First-principles data

Compound	Symmetry	Case	measured	Theory	Remark	Result
GaInSSe	-	2D form, parallel-stacked bilayer with S in the hollow position	-	PBE+D3(BJ)	-	binding energy of the two layers 0.291 J/m²
2H-tin(IV) sulfide	P3̄m1, No. 164	-	highest zone-centre phonon = 339 cm⁻¹ (single crystal, room-temperature far-infrared reflectivity)	r2SCAN+rVV10	without LO-TO splitting	top optical phonon 344 cm⁻¹
Cr₃K₂SbO₈	C2/m, No. 12	-	-	r2SCAN+U	-	theoretical least direct gap 2.61 eV
NiAl	P-6m2	-	NiAl (Pm-3m): volume = 11.96 Å³/atom (diffraction)	PBE	-	volume 12.6 Å³ per atom
MnBiBa₂O₆	Fm3̄m, No. 225	-	-	r2SCAN+U	-	largest atomic moment 3.14 μB; magnetisation 0.00 T; size of the spin polarisation at Fermi level 0.0 %
Hf2S	P63/mmc	neutral Hf vacancy, 24-atom cell, S-rich	-	PET-OMAD-S (machine-learned potential)	-	defect formation energy 1.06 eV
Al₅Mo	R3̄c, No. 167	chromium-for-molybdenum substitution (Cr_Mo), 1 in every 8 substituted	-	PBE	-	density of states within about 0.4 eV of the Fermi level 0.265 states/eV per atom
gamma-titanium monoaluminide	-	(001)-plane biaxial strain: +3%, cell clamped out of plane	unstrained TiAl (phase not stated): resistivity = 48.5 μΩ cm (fused sample)	r2SCAN	-	lowest optical phonon at the zone centre (negative if imaginary) 262.1 cm⁻¹; resistivity from phonons at 300 K (in the basal plane) 17.43 μΩ cm; resistivity from phonons at 300 K (along c) 30.00 μΩ cm; electron-phonon coupling constant λ 0.406; electrons' mean free path at 300 K 5.329 nm
KIr2Ge2	I4/mmm	wavelength: 633, thickness: 10	-	r2SCAN	-	yellowness b* -1; chroma C* 1; share of sunlight that a flat surface absorbs 54 %; transmittance of daylight through a film 10 nm thick 34 %; width of the hyperbolic range of photon energy 0.00 eV; contrast of the reflectance between polarisations at 633 nm 7 points
Mn3SiO8	Cmmm	-	-	r2SCAN	-	largest atomic moment 2.45 μB; lead of parallel spins over the best other order -37 meV per magnetic atom
LuBa₃Sb₂O₉	Immm, No. 71	-	-	r2SCAN	-	theoretical least direct gap 2.45 eV
Mg4ZnO5	I4/mmm	-	-	PBEsol	-	hole mass (harmonic mean over directions) 0.831 m_e
Rb2ICl	P4/mmm	-	-	PET-OMAD-S (machine-learned potential)	-	energy of mixing from RbCl and RbI in the Fm-3m structure 44.09 meV/atom
zincblende beryllium telluride	-	+1.2% biaxial strain parallel to (110)	-	GFN1-xTB (tight binding)	-	energy relative to the unstrained cell 3.793 meV/atom; mean in-plane stress, positive in tension 2.332 GPa
CuAgF₄	P2₁/c, No. 14	2D form, 1 monolayer	-	PBE+D3(BJ)	-	cleavage energy 0.53 J/m²
PbBa₂Se₄	P2₁/m, No. 11	-	-	r2SCAN	-	volume 34.2 Å³ per atom
In₄Ba	I4/mmm, No. 139	-	-	phonons alone in PBEsol, at 300 K	-	mean free path of electrons at 300 K 11.9 nm
K₂AsO₂N₃	Ama2, No. 40	-	-	r2SCAN+rVV10	-	volume 16.9 Å³ per atom
gallium(III) antimonide (GaSb)	-	(001)-plane biaxial strain: +2%, cell clamped out of plane	-	PBE	-	lowest optical phonon at the zone centre (negative if imaginary) 207.0 cm⁻¹
La3Au	P4/mmm	-	-	r2SCAN	-	density 8.01 g/cm³; energy above competing phases 68 meV/atom; cohesive energy 4.21 eV/atom; states at Fermi level 1.23 per eV per atom
vanadia (V₂O₅)	C2, No. 5	-	V2O5 (layered V2O5 (PDF 41-1426), Pmmn): highest zone-centre phonon = 996 cm⁻¹ (powder, operando Raman spectroscopy)	r2SCAN	without LO-TO splitting	top optical phonon 1080 cm⁻¹
Re₄V₃Si	R3̄m, No. 166	-	-	PBEsol with the coupling to phonons	-	Sommerfeld coefficient γ 18.49 mJ/(mol K²)
NaKH₂	R3̄m, No. 166	start: r²SCAN	-	GW (G0W0 from r2SCAN)	-	theoretical band gap 6.21 eV
HgBeS₂	R3m, No. 160	+2.4% axial strain in the [0001] direction	-	PBEsol	-	mean electron mass 0.11 electron masses